DFT results

compound; space group; system; experimental value; functional; remark; result
monoclinic Y3Zr2TaN6; C2/m; -; -; r²SCAN; -; bulk resistivity times mean free path along the axis where the product is largest 13.2 ×10⁻¹⁶ Ω m²
cubic NaEuHgSb; F-43m; -; -; r2SCAN+rVV10; -; "energy above hull (E_hull) 0.0 meV atom⁻¹; E_coh per atom 2.55 eV per atom; theoretical density 7.50 g/cm3; heat of formation with spin-orbit effects included -0.786 eV per atom"
trigonal BaSrAu2As2; P-3m1; -; -; r2SCAN+rVV10; -; "Vzz(Ba) -2.94 ×10²¹ V/m²; electric field gradient asymmetry η at the barium nucleus 0.00; magnitude of e²qQ/h at the Ba site 16.7 MHz; highest-frequency Ba NQR line 8.37 MHz; Vzz(Sr) -0.27 ×10²¹ V/m²; electric field gradient asymmetry η at the strontium nucleus 0.00"
trigonal Li6OTe2; P-3m1; -; -; PBEsol+D4; -; "lowest optical phonon frequency at Γ (imaginary shown as negative) 94.05 cm^-1; direction-averaged optical dielectric constant 6.095; directionally averaged long-wavelength refractive index 2.469; ne − no 0.095"
Sr2BiAs2; P4/mbm; -; -; r2SCAN+rVV10; -; "average Bader volume of Sr 19.4 Å^3; average Bader volume of Bi 35.6 Å^3; average Bader volume of As 33.8 Å^3"
orthorhombic In2SnSiP4; Fmm2; -; -; r²SCAN; -; "mean atoms-in-molecules (AIM) charge on In 0.96 e; mean atoms-in-molecules (AIM) charge on Sn 0.76 e; mean atoms-in-molecules (AIM) charge on Si 2.04 e; mean atoms-in-molecules (AIM) charge on P -1.18 e"
CaSc3Pd4; P4/mmm; -; -; r²SCAN; -; average volume per atom 18.8 Å³ per atom
monoclinic InGa7N8; Cm; point defect v_In, reservoirs: phases into which the host would decompose; -; r2SCAN with HSE06 band edges; -; "charge-state +3 formation energy (EF at the VB maximum) 3.60 eV; charge-state +2 formation energy (EF at the VB maximum) 4.43 eV; charge-state 0 formation energy (EF at the VB maximum) 5.61 eV; charge-state -1 formation energy (EF at the VB maximum) 7.18 eV; charge-state -2 formation energy (EF at the VB maximum) 9.25 eV; charge-state -3 formation energy (EF at the VB maximum) 11.77 eV"
ZnV2S4; Ima2; -; -; r²SCAN; -; "Zn-projected ⟨ωph⟩ 152 cm^-1; V-projected ⟨ωph⟩ 221 cm^-1; S-projected ⟨ωph⟩ 270 cm^-1"
tetragonal CoNi15; P4/mmm; -; -; r²SCAN; -; "Co–Ni nearest-neighbor distance 2.46 Å; Ni–Ni nearest-neighbor distance 2.46 Å"
hexagonal MoAl3; P6_3/mmc; using the TiAl3 cell parameters; -; r²SCAN; -; "average nearest-neighbour interatomic distance 2.765 Å; mean distance d_avg of the 12 nearest atoms from the Mo site 2.806 Å"
tetragonal Ca5Ga2Bi; I4/mcm; -; -; r²SCAN; -; "bulk resistivity times mean free path along the axis where the product is largest 63.6 ×10⁻¹⁶ Ω m²; current spin polarisation P -26 %"
rhombohedral NaInSe2; R-3m; using the NaInS2 cell parameters; -; HSE06@PBE; -; computed E_gap 1.76 eV
ScRhCu2; P4/mmm; Mn substituting for Rh, 1 in 8; -; PBEsol; -; substitution energy 2.21 eV
orthorhombic Al3GaN2As2; Cmm2; -; -; PBEsol; -; E_f -0.48 eV per atom
Mg2BN2Br; C2/c; at 2 GPa; "Mg2BN2Br (C2/c): a = 9.151, b = 6.621, c = 6.476 Å (powder diffraction, on the paper's own axes); Mg2BN2Br (monoclinic) at ambient pressure: density = 3.004 g/cm³ (powder, X-ray density)"; r²SCAN; -; "unit cell dimension a 9.108 Å; b-axis lattice constant 6.588 Å; c lattice constant 6.387 Å; theoretical density 3.085 g/cm3; average nearest-neighbour interatomic distance 1.798 Å; min. B–1NN distance 1.332 Å"
LiNbO3-type MgTiO3; -; (11-20) slab, 10.1 Å thick film; -; HISS; -; surface ionisation energy 8.71 eV
Cu6Zn3As4S12; R3; Co on Zn's site, in the growth that favours it most; -; r2SCAN with HSE06 band edges; further charges may be stable; "charge-state 0 formation energy (EF at the VB maximum) 0.22 eV; charge-state -1 formation energy (EF at the VB maximum) 1.20 eV"
CsPd2Bi; Pmmn; -; -; r2SCAN+rVV10; -; "ε″ (interband, 3 eV) 7.0; ε″ (interband, 5 eV) 4.8"
orthorhombic CdZn2S2Te; Imm2; -; -; PBEsol; -; "directional harmonic mean hole mass ⟨1/mh*⟩⁻¹ 0.497 m0; GH 22.99 GPa; E_VRH 61.38 GPa; VRH Poisson's ratio 0.335; aggregate compressional wave velocity VP 4.263 km s⁻¹"
monoclinic MgAm2(BO3)2; C2/m; -; -; r²SCAN; -; "energy above hull (E_hull) 31 meV atom⁻¹; E_coh per atom 6.11 eV per atom; theoretical density 8.28 g/cm3; heat of formation with spin-orbit effects included -2.825 eV per atom"
RuTe2(110) covered by tetragonal ZrO2(100); -; -; -; r2SCAN+rVV10; -; "work of separation 0.791 J/m2; closest atomic contact across the interface 2.12 Å; dipole-induced potential shift at the interface -1.05 eV"
monoclinic LaHfTa3O11; C2; -; -; r²SCAN; -; "B/G ratio 2.66; longitudinal elastic wave velocity (vl) 5.75 km s⁻¹; shear-wave speed cs 2.88 km s⁻¹; average sound velocity 3.23 km s⁻¹; θ_Debye 406 K; theoretical minimum κL 1.1 W m⁻¹ K⁻¹"
SrScF5; P-1; -; -; PBEsol; -; average volume per atom 15.1 Å³ per atom